Calculated properties

Calculations on rhombohedral BaCa6O(AsO4)4 (R-3m) with DFT-r2SCAN yield a pressure derivative of the band gap of 43.2 meV/GPa, a calculated band gap volume deformation potential of -3.92 eV, a calculated dE_g^dir/d ln V of -3.90 eV and an incompressibility K of 90.7 GPa.
Calculations on orthorhombic sodium tetrachloroferrate(III) (P2_12_12_1) with r²SCAN+U+rVV10 yield a pressure derivative of the band gap of -48.1 meV/GPa, a calculated band gap volume deformation potential of 0.78 eV, a volume dependence of the magnetic moment, ∂ln m/∂ln V of 0.03 and an incompressibility K of 16.3 GPa.
Calculations on monoclinic dipotassium dodecafluorododecaborate (C2/c) with DFT-r2SCAN yield a pressure derivative of the band gap of 0.2 meV/GPa, a calculated band gap volume deformation potential of 0.00 eV, a calculated dE_g^dir/d ln V of -0.04 eV and an incompressibility K of 15.4 GPa.
Calculations on monoclinic C5H8ClN3 (C2/m) with r²SCAN+rVV10 yield a pressure derivative of the band gap of -8.1 meV/GPa, a calculated band gap volume deformation potential of 0.12 eV, a calculated dE_g^dir/d ln V of -0.17 eV and an incompressibility K of 14.6 GPa.
Calculations on orthorhombic CsNaTiO3 (Cmcm) with DFT-r2SCAN yield a pressure derivative of the band gap of -1.7 meV/GPa, a calculated band gap volume deformation potential of 0.09 eV, a calculated dE_g^dir/d ln V of -0.36 eV and an incompressibility K of 55.2 GPa.
Calculations on triclinic C10H14N3NaO5S (P-1) with r²SCAN+rVV10 yield a pressure derivative of the band gap of 13.2 meV/GPa, a calculated band gap volume deformation potential of -0.25 eV, a calculated dE_g^dir/d ln V of 0.43 eV and an incompressibility K of 18.8 GPa.
With DFT-r2SCAN, we obtain for rhombohedral Cs2BaP2O6 (R-3m) a pressure derivative of the band gap of 73.0 meV/GPa, a calculated band gap volume deformation potential of -4.09 eV, a calculated dE_g^dir/d ln V of -4.18 eV and an incompressibility K of 56.0 GPa.
Calculations on Li3IrH6 (Pnma) with DFT-r2SCAN yield a pressure derivative of the band gap of -28.4 meV/GPa, a calculated band gap volume deformation potential of 1.13 eV, a calculated dE_g^dir/d ln V of -0.37 eV and an incompressibility K of 39.9 GPa.
With DFT-r2SCAN, we obtain for monoclinic SrYAgS3 (C2/m) a pressure derivative of the band gap of -51.2 meV/GPa, a calculated band gap volume deformation potential of 3.26 eV, a calculated dE_g^dir/d ln V of 3.19 eV and an incompressibility K of 63.6 GPa.
Calculations on monoclinic Ba2SrGe12O27 (C2) with DFT-r2SCAN yield a pressure derivative of the band gap of 64.4 meV/GPa, a calculated band gap volume deformation potential of -6.35 eV, a calculated dE_g^dir/d ln V of -6.36 eV and an incompressibility K of 98.7 GPa.
Calculations on Ba3BiSb (P21/c) with r²SCAN+rVV10 yield a pressure derivative of the band gap of -34.7 meV/GPa, a calculated band gap volume deformation potential of 0.70 eV, a calculated dE_g^dir/d ln V of -0.14 eV and an incompressibility K of 20.1 GPa.
Calculations on tetragonal ordered Sr0.2Ca0.8Te (I4/mmm) with r²SCAN+rVV10 yield a pressure derivative of the band gap of -69.7 meV/GPa, a calculated band gap volume deformation potential of 2.81 eV, a calculated dE_g^dir/d ln V of 2.77 eV and an incompressibility K of 40.3 GPa.
Calculations on tetragonal Hf2FeNiBi2 (I-42d) with DFT-r2SCAN yield a pressure derivative of the band gap of 2.9 meV/GPa, a calculated band gap volume deformation potential of -0.38 eV, a calculated dE_g^dir/d ln V of -0.82 eV and an incompressibility K of 131 GPa.
Calculations on tetragonal SrCoF4 (I4_1/a) with r²SCAN+U yield a pressure derivative of the band gap of 25.5 meV/GPa, a calculated band gap volume deformation potential of -1.49 eV, a calculated dE_g^dir/d ln V of -1.30 eV, a volume dependence of the magnetic moment, ∂ln m/∂ln V of 0.06 and an incompressibility K of 58.3 GPa.
Experimentally, InNbO4 (P2/c) has a bulk modulus of 179 GPa (powder, synchrotron X-ray diffraction under pressure). Calculations on monoclinic indium orthoniobate (C2/m) with DFT-r2SCAN yield a pressure derivative of the band gap of 10.2 meV/GPa, a calculated band gap volume deformation potential of -1.69 eV, a calculated dE_g^dir/d ln V of -3.25 eV and an incompressibility K of 165 GPa.
With r²SCAN+rVV10, we obtain for Rb2HfBr4Cl2 (C2/m) a pressure derivative of the band gap of -78.9 meV/GPa, a calculated band gap volume deformation potential of 1.32 eV, a calculated dE_g^dir/d ln V of 1.34 eV and an incompressibility K of 16.7 GPa.